Simulation summary

According to GGA-PBEsol, HfTi3Si2Ge2 (space group Pm, monoclinic) has a V/N of 15.6 Å³/atom. In experiments on ZnS (P63mc), the volume is 19.81 Å³/atom (4-layer polytype, diffraction). At the r²SCAN level, 4H-ZnS shows a V/N of 19.6 Å³/atom.